{"formula": "tetragonal SrZn2P2 (100)", "sg": "No. 139", "case": "slab thickness = 11.7 Å", "xc": "HISS", "remark": "doubtful: it includes the strain energy of another functional's geometry", "surface energy γ [J/m2]": 0.91}
{"formula": "double perovskite Ba2InSbO6", "case": "holes", "xc": "HSE06 + SOC", "Seebeck coefficient at 600 K and a carrier concentration of 1e+18 cm⁻³ [uV/K]": 805, "Seebeck coefficient at 600 K and a carrier concentration of 1e+19 cm⁻³ [uV/K]": 607, "Seebeck coefficient at 600 K and a carrier concentration of 1e+20 cm⁻³ [uV/K]": 409, "Seebeck coefficient at 600 K and a carrier concentration of 1e+21 cm⁻³ [uV/K]": 213}
{"formula": "monoclinic K2AuLiS2", "sg": "No. 12", "xc": "r²SCAN", "remark": "without LO-TO splitting", "highest-frequency Γ mode without LO–TO splitting [cm^-1]": 597}
{"formula": "monoclinic Zr5Fe2", "sg": "No. 15", "xc": "r²SCAN", "net magnetic moment μ [Bohr magnetons per atom]": 0.00}
{"formula": "Ba2OTe", "sg": "Cmcm", "xc": "r2SCAN+rVV10", "ω_max [cm^-1]": 376, "zone-center wavenumber ν_LO of the highest longitudinal mode [cm^-1]": 367, "centroid of the phonon DOS [cm^-1]": 132, "Debye temperature from the mean phonon frequency [K]": 254, "largest phonon band gap [cm^-1]": 44, "ZPVE [meV atom⁻¹]": 24.6, "expt.": "Ba2OTe (P4/nmm): Debye temperature = 158 K (calorimetric, T^3 term of heat capacity)"}
{"formula": "rhombohedral In5P2AsBi2", "sg": "No. 160", "xc": "HISS", "theoretical VBM–CBM gap [eV]": 0.00}
{"formula": "DyNi2Ga", "sg": "Pmma", "xc": "r²SCAN", "remark": "4f levels left out", "theoretical VBM–CBM gap [eV]": 0.00}
{"formula": "Y3IrO6", "sg": "R-3", "case": "interstitial H, in the growth that favours it most", "xc": "r2SCAN with HSE06 band edges", "defect formation energy at the valence band maximum (q = +1) [eV]": 0.61, "defect formation energy at the valence band maximum (q = 0) [eV]": 2.94, "defect formation energy at the valence band maximum (q = -1) [eV]": 4.02}
{"formula": "rhombohedral Ag2CuAl4", "sg": "No. 160", "case": "(0001) plane strained biaxially by -3%", "xc": "EAM (force field)", "remark": "doubtful: it relaxed to a cell whose proportions differ from the given one's by over 8%", "volume per atom [A^3/atom]": 15.6}
{"formula": "cubic YPd4Ag", "sg": "No. 216", "xc": "r²SCAN", "free-carrier plasma frequency [eV]": 4.41, "r.m.s. Fermi speed [×10⁵ m/s]": 4.21, "figure of merit ρ_0λ [×10⁻¹⁶ Ω m²]": 11.8}
{"formula": "tetragonal Cu5Ag2", "sg": "No. 139", "xc": "Meep, on r2SCAN", "wire-grid PER at 248 nm [dB]": 18.5, "TM transmittance of the wire-grid polarizer at 248 nm [%]": 42}
{"formula": "monoclinic Cs2MoBr4Cl2", "sg": "No. 12", "xc": "r2SCAN+U+rVV10", "energy separation to the next valence band of the same spin [eV]": 0.10}
{"formula": "trigonal InRhTeO6", "sg": "No. 163", "xc": "HSE", "theoretical VBM–CBM gap [eV]": 2.34}
{"formula": "GaS", "sg": "R-3m", "case": "C substituting for S, 1 in 14", "xc": "GW (G0W0@PBE)", "theoretical largest spacing between adjacent energy levels near the Fermi level [eV]": 1.280, "theoretical ε(lowest unoccupied) − ε(highest occupied) [eV]": 0.967, "expt.": "GaS (3-layer polytype, R-3m): band gap = 2.55 eV (film, room-temperature photoluminescence)"}
{"formula": "rhombohedral La2PdPt6B", "sg": "No. 166", "xc": "r²SCAN", "free-carrier plasma frequency [eV]": 3.65, "r.m.s. Fermi speed [×10⁵ m/s]": 3.65, "figure of merit ρ_0λ [×10⁻¹⁶ Ω m²]": 14.9, "minimum unscreened plasma frequency [eV]": 3.45, "maximum plasma frequency [eV]": 4.03, "resistivity–mean free path product along the best axis [×10⁻¹⁶ Ω m²]": 12.1}
{"formula": "Rb2TiSi6O15", "sg": "Cc", "xc": "HSE", "theoretical VBM–CBM gap [eV]": 5.55}
{"formula": "Bi2TlO4F", "sg": "C2/m", "case": "on the lattice of Bi2InO4F", "xc": "GGA-PBEsol", "lowest zone-centre optic mode frequency (negative when imaginary) [cm^-1]": 58.21, "mean high-frequency relative permittivity": 6.694, "long-wavelength refractive index n_∞ averaged over polarisation directions": 2.587}
{"formula": "CsHgAsS3", "sg": "P21/c", "case": "at 300 K", "xc": "r2SCAN+rVV10", "median mean free path (MFP) of heat-conducting phonons [nm]": 19, "median phonon group velocity (heat-carrying modes) [km s⁻¹]": 1.3, "median lifetime of heat-carrying phonons [ps]": 11}
{"formula": "PdS2", "sg": "C2/m", "xc": "r2SCAN + SOC", "remark": "The undoped crystal's own electrons and holes change the coefficient by 10 μV/K or more up to 10¹⁹ per cm³ at 300 K, up to 10²⁰ at 600 K and up to 10²⁰ at 900 K, and the second set's often at heavier doping and lower temperature too. Those values, of which some even have their sign reversed, hang on the gap, and on giving electrons and holes the same relaxation time. r2SCAN usually makes a gap too narrow. HSE06 gives these bands a gap of 0.84 eV", "300 K undoped thermopower along the axis of third-highest σ [uV/K]": 194, "600 K undoped thermopower along the axis of third-highest σ [uV/K]": 201, "900 K undoped thermopower along the axis of third-highest σ [uV/K]": 185}
{"formula": "rhombohedral MoS2", "sg": "No. 166", "xc": "r2SCAN+rVV10", "volume per atom [A^3/atom]": 17.9, "expt.": "MoS2 (R3m): volume = 17.73 Å³/atom (diffraction)"}
{"formula": "RhAs2", "sg": "P21/c", "case": "Si on As's site, site 4e at 0.16 0.13 0.82", "xc": "DD-RSH-CAM", "acceptor level (0/1-) above E_v [eV]": 0.00, "acceptor level (0/1-) below E_c [eV]": 0.50}
{"formula": "monoclinic CoTeO4", "sg": "No. 10", "case": "300 K", "xc": "r2SCAN+U+rVV10", "frequency at 50% cumulative lattice thermal conductivity [cm^-1]": 77, "frequency at 90% cumulative lattice thermal conductivity [cm^-1]": 226}
{"formula": "monoclinic Cu2Al6O5(BO3)4", "sg": "No. 8", "xc": "r²SCAN", "effective hole mass parallel to b [m₀]": 35}
{"formula": "KLiMoCl6", "sg": "Cc", "xc": "r2SCAN+U+rVV10", "electron DOS effective mass [m₀]": 14, "effective density of states in the conduction band at 300 K [per cm³]": 1.3e+21, "E(next same-spin CB) − E(lowest CB) [eV]": 0.00, "exchange splitting between the conduction band minima of the two spin channels [eV]": 1.18, "effective mass of a hole (m*_h) [m₀]": 5.4, "density of states effective mass of holes [m₀]": 4.0}